Q: What does r2SCAN give for BaAu2Zn2In [P-3m1]?
A: The volume is 23.0 Å³/atom.

Task: estimate the r2SCAN result for Be2Zn3SSe4 [R3m] (at 2 GPa).
Answer: volume 19.4 Å³/atom

Q: What does PBEsol give for Ca3Ga2O6 [R-3c]?
A: The volume is 13.5 Å³/atom.

Task: estimate the r2SCAN result for Ni5Al6 [Immm].
Answer: volume 12.5 Å³/atom

Task: estimate the PBEsol result for Mg2Ni2H3 [Cmmm].
Answer: volume 8.7 Å³/atom

Task: estimate the LDA result for Ag2HgSiSeTe3 [Cm].
Answer: volume 28.6 Å³/atom

Q: What does PBEsol give for ZrGeO4 [Cmmm]?
A: The volume is 11.1 Å³/atom.
As measured, ZrGeO4 (I41/a) has a volume of 10.41 Å³/atom (diffraction).

Q: What does HSE06 give for BaGeAs2O8 [C2/m] (ε_biax = -0.5% in the (001) plane)?
A: The volume is 14.1 Å³/atom.

Q: What does PET-OMat-S (machine-learned potential) give for Ta2MoRh [P4/mmm]?
A: The volume is 16.5 Å³/atom.

Task: estimate the MACE-MPA-0 (machine-learned potential) result for Lu2Sn2O7 [Fd-3m].
Answer: volume 12.5 Å³/atom

Task: estimate the optB88-vdW result for zinc-blende GaN [F-43m] (ε_biax = +3% in the (110) plane).
Answer: volume 12.2 Å³/atom
Experimentally, unstrained GaN (P63mc) has a volume of 11.52 Å³/atom (diffraction).

Task: estimate the r2SCAN result for La4CAs [C2/c].
Answer: volume 29.3 Å³/atom